Computed values

DFT-r2SCAN run on Mo13 Nb2 Ta1 in P4/mmm, No. 123 finished: θD from the mean sound velocity = 446.1 K
HSE06+SOC run on PdSe2 in C2/c, electrons finished: S (300 K, doping 1e+18 cm⁻³) = -514 μV K⁻¹, S (300 K, doping 1e+19 cm⁻³) = -317 μV K⁻¹, S (300 K, doping 1e+20 cm⁻³) = -136 μV K⁻¹, S (300 K, doping 1e+21 cm⁻³) = -36 μV K⁻¹
DFT-r2SCAN run on K4 O4 Si1 in P2₁/c, No. 14 finished: shortest Si–O bond length = 1.64 Å, shortest K–O bond length = 2.56 Å
isotropic Eliashberg theory in r2SCAN run on B1 C1 Ti2 in Cmcm, No. 63 finished: r2SCAN superconducting transition temperature from isotropic Eliashberg theory including any spin-orbit correction = 0.2 K
MACE-MPA-0 (machine-learned potential) run on cubic perovskite SrFeO3 in Pm-3m (remark: without LO-TO splitting) finished: top zone-centre optical mode = 410 cm-1 [lab value: highest zone-centre phonon 559 cm⁻¹ (cubic perovskite, 300 K, far-infrared ellipsometry)]
DFT-r2SCAN run on Ba3 Sr1 Zn8 in P3m1, No. 156 finished: ε2^inter(0.5 eV) = 62, ε2^inter(0.75 eV) = 46, ε2^inter(1 eV) = 46, ε2^inter(1.25 eV) = 35, ε2^inter(1.5 eV) = 23, ε2^inter(2 eV) = 20
PBE0 run on HfZrO4 in Pc, La on Hf's site next to Ta on Hf's site, an ordered alloy (remark: some electrons of La_Hf–Ta_Hf(-5) may be the host's own; La_Hf–Ta_Hf(-5) may not be converged; some electrons of Ta_Hf(-4) may be the host's own) finished: pair binding energy (La_{Hf}⁻¹ + Ta_{Hf}⁻⁴ → (La_{Hf}–Ta_{Hf})⁻⁵, > 0 is attractive) = -0.05 eV
DFT-r2SCAN run on Ga4AsSb3 in P-4m2 finished: calculated density = 5.475 g/cc, average nearest-neighbor distance ⟨dNN⟩ = 2.593 Å, lattice parameter along the a axis = 4.262 Å, mean distance d_avg of the 4 nearest atoms from the Ga site = 2.607 Å
SevenNet-0 (machine-learned potential) run on LaCuO3 in Pm-3m finished: polycrystalline longitudinal elastic wave velocity vl = 6.210 km/s, polycrystalline transverse sound velocity = 3.216 km/s, θD from the mean sound velocity = 473.2 K
r2SCAN+rVV10 run on non-crystalline silicon-selenium (38 at.% Si and 62 at.% Se) (remark: a learned potential made the glass) finished: high-frequency dielectric constant ε∞ = 4.86, relative permittivity εr (static) = 6.33
DFT-r2SCAN run on Al2 Ga3 La2 in Cmcm, No. 63 finished: ε2^inter(3 eV) = 16, ε2^inter(5 eV) = 7.1
DFT-PBEsol run on MgCdTe2 in Amm2 finished: enthalpy of formation = -0.55 eV per atom